Task: estimate the PBEsol with the coupling to phonons result for Ge1 Li4 Si1 (R3m).
Answer: Sommerfeld coefficient γ 3.11 mJ/(mol K²)

Task: estimate the LDA result for Se1 Te1 Zn2 (P-4m2).
Answer: mean electron mass 0.09 m_e

Task: estimate the r2SCAN+rVV10 result for Au7 Cd6 Ta3 (P4/mmm).
Answer: spin polarisation of the current, negative for the minority spin 0.0 % and difference between the highest and the lowest plasma frequency 3.63 eV

Q: What does r2SCAN+U+rVV10 give for Co2 I7 Ti1 (C2/m)?
A: The density is 5.25 g/cm³ and the energy above competing phases is 6 meV/atom.

Q: What does LDA give for Al1 As1 In2 P2 (I-4m2)?
A: The lowest optical phonon at the zone centre (negative if imaginary) is 55.70 cm⁻¹.

Task: estimate the PBEsol, at 300 K with vibrations result for C2 Os1 Pr1 (Amm2).
Answer: volume at 300 K with vibrations by PBEsol 14.86 Å³ per atom

Task: estimate the PBE result for Li1 Pd1 (P-6m2).
Answer: lowest optical phonon at the zone centre (negative if imaginary) 187.2 cm⁻¹

Task: estimate the r²SCAN result for Cs2 Na1 Sb3 (C2).
Answer: density 4.17 g/cm³, energy above competing phases 53 meV/atom and cohesive energy 2.19 eV/atom

Q: What does HSE06@PBE give for Ag2 K2 Se1 Te1 (P4mm) (+2.4% uniaxial deformation along [001], cell otherwise fixed)?
A: The calculated band gap is 1.3 eV.

Task: estimate the r²SCAN result for Zn2PtO4 (Imma).
Answer: electronic permittivity by r2SCAN 5.31

Task: estimate the HSE06 result for O1 Sr1 (Pm-3m).
Answer: net moment 0.0 μB/atom

When Ca2 H1 N1 (Fd-3m) is measured, the volume is 16.28 Å³/atom (293 K, diffraction).
Q: What does LDA give for Ca2 H1 N1 (R-3m)?
A: The volume is 15 Å³/atom.

Task: estimate the r²SCAN result for delafossite YCuO2 (R-3m).
Answer: density 5.00 g/cm³, energy above competing phases 18 meV/atom and cohesive energy 6.02 eV/atom

Task: estimate the r2SCAN+rVV10 result for InS (R3m).
Answer: calculated Kane energy of the transition across the least direct gap 2.75 eV and calculated height of the onset of absorption above the band gap 0.15 eV

Q: What does PBE give for Be2 C2 Si1 (P6_3mc)?
A: The density is 2.74 g/cm³, the energy above competing phases is 123 meV/atom and the cohesive energy is 5.65 eV/atom.

Task: estimate the r2SCAN result for Ge with 35% Si, doped with 10^20.12 cm⁻³ Ga and 10^20 cm⁻³ Sn, grown at 750 °C with 10^0 bar of hydrogen (remark: in holes, at the solubility limit).
Answer: log10 of the doping limit per cm³ 20.69

Measurements on As1 S2 Sb2 (C2/m) find a density of 5.21 g/cm³ (pääkkönenite, X-ray density).
Task: estimate the optB86b-vdW result for As1 S2 Sb2 (C2/m).
Answer: density 5.23 g/cm³ and energy above competing phases 1 meV/atom

Experiment gives MgPd (Pm-3m) a volume of 15.19 Å³/atom (diffraction).
Task: estimate the PBE result for CsCl-type MgPd.
Answer: volume 16 Å³/atom

Task: estimate the HSE06 result for Ir1 K1 S6 Sn2 (P-31m).
Answer: calculated least direct gap 2.85 eV

Task: estimate the a learned potential, which relaxed it where DFT didn't result for TlHgAuS2 (Pnma).
Answer: volume, as a learned potential alone relaxes it 26.46 Å³ per atom, formation energy, as a learned potential alone relaxes it -0.076 eV per atom and energy above rivals, as a learned potential alone relaxes it 145 meV per atom

Experimentally, Si (Fd-3m) at ambient pressure has a smallest direct gap of 3.4 eV (300 K).
Task: estimate the GW (G0W0@PBE) result for diamond cubic Si (Fd-3m) (at 4 GPa).
Answer: calculated smallest direct gap 3.212 eV

Task: estimate the PBE result for Zr6Co2Cu (I4/mcm).
Answer: energy of formation -0.2 eV/atom

Q: What does r²SCAN give for Ca1 Mg1 O6 Si2 (P1)?
A: The calculated band gap is 5.5 eV.

Q: What does PBE+D3(BJ) give for a two-dimensional structure of S1 Sb4 Se2 Te3 (Cm) (1-layer)?
A: The cleavage energy is 0.4 J/m2.

Q: What does PBE give for Cr1 Cs4 Pt1 Se4 (Pmmn)?
A: The volume is 34 Å³/atom.

Q: What does PBEsol give for Al2 As3 Ga1 (P3m1)?
A: The lowest optical phonon at the zone centre (negative if imaginary) is 59.69 cm⁻¹, the mean lattice thermal conductivity at 300 K is 38.37 W/(m K), the lattice thermal conductivity across the c axis at 300 K is 41.35 W/(m K), the lattice thermal conductivity along the c axis at 300 K is 32.41 W/(m K) and the mean lattice thermal conductivity at 300 K with a single isotope of each element is 38.72 W/(m K).

Q: What does r²SCAN give for Ni2 P4 Sr1 (Fddd)?
A: The calculated band gap is 0.0 eV.

Task: estimate the HSE06 result for In1 Lu1 O2 (R3m).
Answer: calculated band gap 0.9 eV

Task: estimate the PBEsol result for BiSbTe2 (P3m1) (wavelength: 300, thickness: 10).
Answer: share of sunlight that a flat surface absorbs 25 %, transmittance of daylight through a film 10 nm thick 9 %, width of the hyperbolic range of photon energy 0.00 eV and contrast of the reflectance between polarisations at 300 nm 14 points

As measured, La2Ti2O7 (monoclinic perovskite, P21) has a band gap of 3.8 eV.
Task: estimate the optB86b-vdW result for La2Ti2O7 (Cmc21).
Answer: calculated widest gap near the Fermi level 2.828 eV and calculated gap between filled and empty levels 2.828 eV

Task: estimate the PBEsol0 result for Rb4SnO4 (P-1) (+3% uniaxial strain along [100]).
Answer: calculated smallest direct gap 4.393 eV

Task: estimate the r2SCAN+rVV10 result for Ba1 Pb1 Se4 Sr2 (Pmmm).
Answer: net moment 0.0 μB/atom